Calculated properties

GW (G₀W₀@r²SCAN) predicts that hexagonal monocalcium aluminate has a calculated E$_{g}$ (direct) of 7.35 eV, a QP renormalization factor Z$_{VBM}$ of 0.80 and a quasiparticle renormalization factor Z at the CBM of 0.86.
HSE06 predicts that HgPtTeO$_{6}$ (P$\bar{3}$1c, No. 163) has a calculated E$_{g}$ (direct) of 2.35 eV, a bandgap calculated with spin–orbit coupling (SOC) of 2.17 eV and a calculated direct band gap with SOC of 2.25 eV.
r²SCAN+rVV10 predicts that K$_{6}$MgTe$_{4}$ (P6$_{3}$mc, No. 186) has a calculated E$_{g}$ (direct) of 2.29 eV and a bandgap calculated with spin–orbit coupling (SOC) of 2.13 eV.
HSE06 predicts that M-niobium(V) oxide has a calculated E$_{g}$ (direct) of 3.29 eV and a bandgap calculated with spin–orbit coupling (SOC) of 2.86 eV. Experimentally, Nb2O5 (U3O8 type) has a band gap of 3.3 eV. Experimentally, Nb2O5 (orthorhombic T-phase, Pbam) has a band gap of 3.42 eV (powder, UV-vis spectroscopy).